1. Ba3PCl3 in Pm-3m, #221: PET-OMAD-S (machine-learned potential) softest optical mode frequency at q = 0 (negative if unstable) 41.57 cm⁻¹, coefficient of linear expansion at room temperature averaged over the three principal axes 19.69 ppm/°C, Grüneisen parameter at room temperature 1.634, heat capacity at constant pressure (300 K) 174.72 J/(mol K), entropy at 298.15 K 317.17 J/(mol K)
2. Al2La3Ge2 in Immm, #71: r²SCAN distance to the convex hull 0.0 meV atom⁻¹, energy of cohesion 4.63 eV atom⁻¹, density of states at the Fermi level 0.39 per eV per atom, bare Sommerfeld coefficient 6.51 mJ/(mol K²), density 5.57 g/cm3
3. NbK2F7 in P21/c, #14: r²SCAN heat capacity Cv at 50 K 60 J/(mol K), heat capacity Cv at 100 K 115 J/(mol K), heat capacity Cv at 200 K 180 J/(mol K), heat capacity Cv at 298 K 210 J/(mol K), heat capacity Cv at 600 K 238 J/(mol K), heat capacity Cv at 1000 K 245 J/(mol K)
4. AlCuSc in P-62m, #189: r²SCAN distance to the convex hull 0.0 meV atom⁻¹, energy of cohesion 4.33 eV atom⁻¹, density of states at the Fermi level 0.37 per eV per atom, bare Sommerfeld coefficient 2.58 mJ/(mol K²), density 4.55 g/cm3
5. Al5GaSr3Ba2 in P-6m2, #187: r²SCAN distance to the convex hull 21 meV atom⁻¹, energy of cohesion 3.06 eV atom⁻¹, density of states at the Fermi level 0.63 per eV per atom, bare Sommerfeld coefficient 16.4 mJ/(mol K²), density 3.75 g/cm3
6. NaCl-type GaN: r²SCAN coefficient of linear expansion at room temperature averaged over the three principal axes 11.41 ppm/°C, Grüneisen parameter at room temperature 2.413, heat capacity at constant pressure (300 K) 40.40 J/(mol K), entropy at 298.15 K 38.06 J/(mol K) [observed: GaN (P63mc): heat capacity 35.4 J/(mol K) (single crystal, 298 K, DSC), standard entropy 36.4 J/(mol K) (at 298 K, by low-temperature heat-capacity calorimetry); GaN (hexagonal, P63mc): linear thermal expansion coefficient 5.59 10⁻⁶/K]
7. CoGeTeO6 in P-31c, #163: r²SCAN+U S_vib at 50 K 6.3 J/(mol K), S_vib at 100 K 29.7 J/(mol K), S_vib at 200 K 88.2 J/(mol K), S_vib at 298 K 144.0 J/(mol K), S_vib at 600 K 272.7 J/(mol K), S_vib at 1000 K 380.7 J/(mol K)
8. BaSrAgCuO4 in Pmmm, +3.6% shear strain between [100] and [001]: PBEsol+DMFT Sommerfeld parameter γ 2.216 mJ/(mol K²)